Simulation summary

| Formula | Space group | System | experiment | Functional | Remark | Calculated band-gap energy [eV] |
|---|---|---|---|---|---|---|
| (001)-oriented MoZrGe surface | Pnma | film thickness 8.3 Å | - | HSE12s | - | 0.00 |
| UCa2Tl2Se6 | C2/m | - | - | DFT-HSE06 | - | 1.88 |
| KSbS2 | C2/c | - | band gap 1.67 eV (polycrystal, 300 K, database entry flagged as not calculated) | DFT-HSE06 | - | 2.21 |
| Sr2FeO2F2 | I4/mmm | -3.6% uniaxial strain along [110], other dimensions held | - | TM | - | 0.00 |
| Rb2MgCdF6 | Fm-3m | -2% biaxial strain in the (001) plane | - | r2SCANh | - | 7.01 |
| Rh2CaBa3O9 | C2/c | - | - | DFT-HSE06 | - | 0.85 |
| Tl2Ga2S3Te | Pm | - | - | PBEsol+D3 | doubtful: the gap is so narrow that the bands may be crossed or inverted | 0.13 |
| Tl3LiSb2S6 | C2/m | - | - | DFT-r2SCAN | - | 0.00 |
| CaSnTe2 | C2/c | - | - | DFT-HSE06 | - | 1.73 |
| MoF6 | Pnma | under uniaxial strain of +1.5% in the [001] direction | - | GW (G0W0@r2SCAN) | - | 7.63 |
| NpGaNaO5 | C2/c | - | - | DFT-r2SCAN | - | 1.91 |
| Mg2C3 | C2/m | - | - | WC | - | 1.54 |
| (110)-oriented AlW4Ta5 surface | P4/mmm | film thickness 4.6 Å | - | HSE12s | - | 0.00 |
| PtAl2 | I4/mcm | - | PtAl2 (Fm-3m): band gap 0 eV (a metal, no gap) | DFT-r2SCAN | - | 0.00 |
| Cu2GeS2Se | Imm2 | under biaxial strain of +1% in the (001) plane | - | WC | - | 0.00 |
| Pb2TeO5 | C2/c | - | - | DFT-r2SCAN | - | 2.70 |
| Cu2SeCl2 | C2/c | - | - | DFT-HSE06 | - | 0.00 |
| Bi3(O2)(PO4)3 | C2 | - | - | DFT-HSE06 | - | 4.55 |
| AuHf6As2 | P-62m | - | - | DFT-r2SCAN | - | 0.00 |
| GePb2Si2C4Sn | P1 | +0.5% uniaxial strain along [001] | - | DD-PBE0 | - | 0.94 |
| GeSi2 | Pmna | - | - | sX-LDA | - | 0.53 |
| Pd3Rb2S4 | Fddd | - | - | DFT-HSE06 | - | 2.30 |
| InLi2Cl3 | Immm | - | - | HSEsol | - | 3.60 |
| Al3GaIn2Sb6 | P3m1 | - | - | SOGGA | - | 0.00 |